First-principles data

compound, space group, case, theory, result, expt.
ThNiC (thorium nickel carbide), "P4_2/mmc, no. 131", -, r2SCAN, total magnetic moment per atom 0.0 μ_B/atom, -
NBT (NaBiTi2O6), "P4mm, no. 99", "(001) biaxial strain, ε = +1%", PW91, theoretical minimum direct energy gap 2.295 eV, "unstrained Bi0.5Na0.5TiO3 (rhombohedral perovskite, R3c): band gap = 3.3 eV"